DFT results

When SrYAl (Cmcm) is calculated with r²SCAN, the R at λ = 450 nm is 47 %, the R at λ = 550 nm is 53 %, the R at λ = 633 nm is 52 % and the R at λ = 650 nm is 51 %.

When ErPtBi (F4̄3m, #216) ((001) plane strained biaxially by +2%) is calculated with HSE06, the DOS near EF (about ±0.2 eV) is 0.024 states/eV per atom, the spin polarisation in the vicinity of the Fermi level is -3.06 % and the max. atomic spin moment ms is 2.985 Bohr magnetons.

We ran r²SCAN on TlBa₂RuO₆ (C2/m, #12) and found that its formation energy from the elements is -1.92 eV per atom.

When MgTe (F-43m) is measured, the band gap is 3.6 eV. When MgTe (phase not stated) is measured, the band gap is 3.49 eV. We ran r2SCAN+rVV10 on MgTe (P4/m) and found that its theoretical minimum vertical gap between the valence and conduction bands is 3.33 eV and its theoretical electronic band gap Eg with SOC included is 3.14 eV.

When MnIr₃Al₂ (P3̄m1, #164) is calculated with r²SCAN, the bulk modulus K is 241 GPa.

We ran r²SCAN on Na₃MoH₈ (I4̄2m, #121) and found that its effective mass of conduction electrons within the a–b plane is 10 m_e and its conduction-band effective mass along c is 6.6 m_e.

When TlH₃Cl₆ (R3m, #160) is calculated with HSE06, the theoretical Eg is 3.02 eV.

We ran r²SCAN on NbZnGa (Amm2, #38) and found that its G-modulus is 101 GPa, its Young's modulus (Y) is 249 GPa, its Poisson's ratio ν is 0.24, its mass density is 8.41 g cm⁻³, its K is 159 GPa and its universal anisotropy index A^U is 0.06.

We ran r2SCAN+U on FeAsO₄ (P1̄, #2) and found that its max. phonon frequency is 965 cm⁻¹, its ωLO,max at Γ is 965 cm⁻¹, its phonon band centre is 410 cm⁻¹, its Debye characteristic temperature from the first moment of the phonon spectrum is 786 K, its largest frequency gap in the phonon band structure is 124 cm⁻¹ and its zero-point energy is 76.2 meV atom⁻¹.

When Nb₂MoRu (P4/mmm, #123) is calculated with r²SCAN, the cell volume per atom is 16.2 Å³/atom.

We ran r2SCAN+rVV10 on amorphous 68.4TiO₂-31.6Ga₂O₃ (mol%) (remark: a learned potential made the glass) and found that its specific heat capacity in the harmonic approximation at 100 K is 0.219 J g⁻¹ K⁻¹, its specific heat capacity in the harmonic approximation at 150 K is 0.346 J g⁻¹ K⁻¹, its specific heat capacity in the harmonic approximation at 200 K is 0.446 J g⁻¹ K⁻¹, its specific heat capacity in the harmonic approximation at 250 K is 0.523 J g⁻¹ K⁻¹, its specific heat capacity in the harmonic approximation at 300 K is 0.580 J g⁻¹ K⁻¹ and its specific heat capacity in the harmonic approximation at 400 K is 0.655 J g⁻¹ K⁻¹.

We ran r²SCAN on Ni2Zn3Ge (Fd-3m) and found that its Ge 4p orbital occupancy per atom is 3.5 and its occupied Ge 4p band center relative to the Fermi level is -4.74 eV.

When the CdSe–ZnₓCd₁₋ₓSe (x = 0.25) heterointerface, strained to GaSb (001) is calculated with HSE06 with spin–orbit coupling, the conduction band lineup (second layer measured from the first layer) is 0.119 eV, the valence band lineup (first layer measured from the second layer) is -0.056 eV, the theoretical Eg(first layer) is 1.388 eV and the theoretical Eg(second layer) is 1.450 eV.

We ran r2SCAN+rVV10 on Zr6MnBi2 (P-62m) and found that its cell volume per atom is 22.4 Å³/atom.

When BaMg₆In₂ (P4/mmm, #123) is calculated with r²SCAN, the bare Drude plasma energy is 5.02 eV, the smallest principal Drude plasma energy ħω_p is 4.83 eV, the lowest plasmon energy is 10.38 eV, the localised surface plasmon Q factor (−ε1/ε2) for 633 nm light is 0.82, the solar absorptivity of the opaque material is 28 % and the visible transmittance T_vis at a film thickness of 10 nm is 23 %.

In the lab, Ga2S3 (Cc) at ambient pressure shows a density of 3.6 g/cm³. We ran r2SCAN+D3(BJ) on Ga₂S₃ (R3̄m, #166) (at p = 6 GPa) and found that its unit-cell edge length a is 3.464 Å, its lattice parameter c is 24.53 Å, its mass density is 4.606 g cm⁻³, its average distance from each atom to its closest neighbor is 2.359 Å, its shortest Ga–neighbor distance in the first coordination shell is 2.300 Å and its longest Ga bond length in the first coordination shell is 2.300 Å.

When C₁₂H₁₂B₂N₄ (P2₁/c, #14) is calculated with r2SCAN+rVV10 shifted to the HSE06 gap, the refractive index n along [010] at λ = 589 nm is 1.67, the refractive index n at 20° from [100] (λ = 589 nm) is 1.88 and the principal refractive index at 589 nm (axis inclined 20° to c) is 2.32.

Measurements on CuInSe2 (I-42d) find a = 5.782, c = 11.62 Å (tetragonal). When alpha-CuInSe₂ is calculated with rev-vdW-DF2, the unit-cell edge length a is 5.832 Å and the lattice parameter c is 11.743 Å.

When NbPt3 (P21/m) is calculated with GGA-PBEsol, the theoretical Eg is 0.00 eV.

We ran r2SCAN+rVV10 on Zn₃Al₂Te₆ (R3, #146) (at a temperature of 300 K) and found that its lattice thermal conductivity (κl) along [100] is 4.6 W m-1 K-1, its κL,b is 4.6 W m-1 K-1 and its lattice thermal conductivity κl in the c direction is 5.0 W m-1 K-1.

We ran SOGGA11 on a neutral Ni vacancy (next to 2 Fe, 8 Ni and 2 Pt) in MnFePt2Ni12 (P4/mmm) (32-atom cell, from the pure elements) (remark: doubtful: it includes the strain energy of another functional's geometry) and found that its E_form is 0.83 eV.

When MoFe₂Rh₅ (I4/mmm, #139) is calculated with r²SCAN, the formation energy from the elements is -0.17 eV per atom.

We ran r²SCAN on BaCu2S2 (I4/mmm) and found that its bulk modulus K is 73 GPa.

We ran r2SCAN with HSE06 band edges on chromium replacing aluminum in rhombohedral LaAlO₃ and found that its 300 K emission peak width (FWHM) for capture of a CBM electron by the +1 charge state is 0.65 eV.

When AlBAs₂ (R3m, #160) (at p = 20 GPa) is calculated with PBE0, the theoretical smallest valence-to-conduction band gap at the same k-point is 2.473 eV.

When LiTl₂AgS₄ (I4̄, #82) is calculated with r2SCAN+rVV10 shifted to the HSE06 gap, the refractive index in the long-wavelength limit is 2.70, the clamped-ion dielectric permittivity ε(∞) is 7.28, the 589 nm refractive index is 2.98, the static electronic birefringence is 0.028, the birefringence (λ = 589 nm) is 0.035 and the E_onset (direct absorption, α = 1/μm) is 1.30 eV.

We ran r²SCAN on Y2NiPtSi4 (Amm2) and found that its G-modulus is 61.6 GPa, its Young's modulus (Y) is 160 GPa, its Poisson's ratio ν is 0.30, its mass density is 6.61 g cm⁻³, its K is 131 GPa and its universal anisotropy index A^U is 0.38.

When Cs2Ag3CeF12 (C2) is calculated with r²SCAN, the E_hull is 62 meV atom⁻¹, the cohesive energy per atom is 3.80 eV per atom and the mass density is 4.31 g cm⁻³.

We ran r2SCAN+rVV10 on CICl₂F₃ (Cmce, #64) and found that its C–F nearest-neighbor distance is 1.31 Å, its C–I nearest-neighbor distance is 2.25 Å and its I–Cl nearest-neighbor distance is 2.48 Å.

We ran GGA-PBEsol on La₂S₂Se (Immm, #71) and found that its directionally averaged hole effective mass (harmonic mean) is 0.640 m_e, its Voigt–Reuss–Hill shear modulus is 14.77 GPa, its Hill Young's modulus EH is 40.40 GPa, its Voigt-Reuss-Hill Poisson ratio ν_VRH is 0.368 and its longitudinal sound speed in the polycrystalline material is 4.033 km/s.

We ran r²SCAN on NbTi₂ (Fd3̄m, #227) and found that its mass density is 5.922 g cm⁻³, its average distance from each atom to its closest neighbor is 2.807 Å, its unit-cell edge length a is 7.508 Å and its ⟨dNN⟩ (Ti site, 6-fold coordination) is 2.654 Å.

When a gallium self-interstitial in zinc-blende GaN (under the most favorable growth conditions for the defect) is calculated with r2SCAN with HSE06 band edges (remark: further charges may be stable), the defect formation energy E^f for a mid-gap Fermi level is 5.45 eV.